Q: What does HSE06 give for Ag2CrH2F8 in C2/m?
A: The calculated energy band gap is 0.0 eV.

Q: What does r²SCAN+rVV10 give for C₅H₇Cl₃O in P2₁/c?
A: The calculated energy band gap is 3.9 eV.

Q: What does HSE06 give for CaAgScF₆ in P4₂nm?
A: The calculated energy band gap is 5.1 eV.

Q: What does MS1 give for Sr2LuWO6 in C2/m (+2.25% shear strain between [100] and [010])?
A: The calculated energy band gap is 0.0 eV.

Q: What does HSE06 give for Na₃Dy₃HfS₈ in R3̄m (remark: 4f levels left out)?
A: The calculated energy band gap is 2.9 eV.

As measured, unstrained SiC (4H, P63mc) has a band gap of 3.26 eV (below 5 K).
Q: What does DD-r²SCANH give for 4H-SiC (+3% shear, axes [11̄00] and [112̄0])?
A: The calculated energy band gap is 3.2 eV.

Task: estimate the r²SCAN result for RaSi₆ON₈ in Imm2.
Answer: calculated energy band gap 4.9 eV

Q: What does HSE06 give for Sr₂MnUO₆ in P2₁/c?
A: The calculated energy band gap is 2.4 eV.

Task: estimate the r²SCAN result for Sc4Cu3 in R-3m.
Answer: calculated energy band gap 0.0 eV

Task: estimate the DD-RSH-CAM with spin-orbit coupling result for Cs₂UO₂(NO₃)₄ in P2₁/c.
Answer: calculated energy band gap 7.7 eV

Task: estimate the GW (G0W0@PBE) result for AsCl3 in R-3 (at 8 GPa).
Answer: calculated energy band gap 4.6 eV

Task: estimate the r²SCAN+rVV10 result for TaOI2Br in C2/m.
Answer: calculated energy band gap 1.4 eV

Task: estimate the r²SCAN result for Ti₂VSi₂ in P4/mbm.
Answer: calculated energy band gap 0.0 eV

As measured, TlTaS3 (Pnma) has an optical gap of 0.78 eV (at an unstated temperature).
Task: estimate the G0W0@r²SCAN, plus r²SCAN's shift by spin-orbit coupling result for TlTaS₃ in Pnma (single point on the r2SCAN geometry).
Answer: calculated energy band gap 1.3 eV

Q: What does HSE06 give for Ba₃As₂ in P3̄m1?
A: The calculated energy band gap is 0.7 eV.

Task: estimate the HSE06 result for CdHg3SeTe3 in R3m.
Answer: calculated energy band gap 0.2 eV